Calculated properties

Calculations on germanium disulfide in I-42d ((001) in-plane biaxial strain of +3%) with PBEsol yield a lowest q = 0 optical phonon frequency ν_opt (minus sign if imaginary) of 88.22 cm-1. With r2SCAN shifted to the HSE06 gap, we obtain for Ra2CdReO6 in Fm-3m a n(0) of 2.91, a clamped-ion dielectric permittivity ε(∞) of 8.45, a threshold energy for direct absorption of 1 per micrometer of 1.37 eV, a calculated offset of the absorption onset above the band gap of 0.10 eV and a threshold energy for direct absorption of 10 per micrometer of 1.37 eV. With r2SCAN, we obtain for the (011) surface of Cu4TeSe5 in Pmmn a surface energy per unit area of 0.29 J m⁻². Calculations on β-germanium nitride ((10-10) in-plane biaxial strain of -2%) with PBEsol yield a lowest q = 0 optical phonon frequency ν_opt (minus sign if imaginary) of 105.0 cm-1, a mean high-frequency relative permittivity of 5.097 and a long-wavelength index of refraction (isotropic average) of 2.258. Experiment gives unstrained Ge3N4 (Fd-3m) a refractive index of 2.4 (Brillouin scattering combined with laser ultrasonics). With HSE06, we obtain for the (001) surface of BaAg2O2 in I41/amd (ending in half a plane of Ag over O, from the bulk band edges) a surface ionization potential of 4.65 eV. Calculations on BaFe2Ga9 in P6/mmm with r2SCAN yield a bare Drude plasma energy of 2.34 eV, a lowest of the three principal unscreened plasma energies of 2.15 eV, a lowest plasmon frequency of 13.43 eV, a solar absorptivity of the opaque material of 41 %, a luminous transmittance T_lum for a 10 nm thin film of 11 % and a width of the energy range where the principal components of Re ε differ in sign of 0.00 eV. Calculations on MgAs2 in I4122 with r2SCAN + SOC yield an electrical conductivity per relaxation time σ/τ of the undoped material at 600 K of 3e-05 ×10¹⁸ per Ω m s and an electrical conductivity per relaxation time σ/τ of the undoped material at 900 K of 0.0026 ×10¹⁸ per Ω m s. With r2SCAN, we obtain for LaV2Si2C in P4/mmm a calculated band gap of 0.00 eV.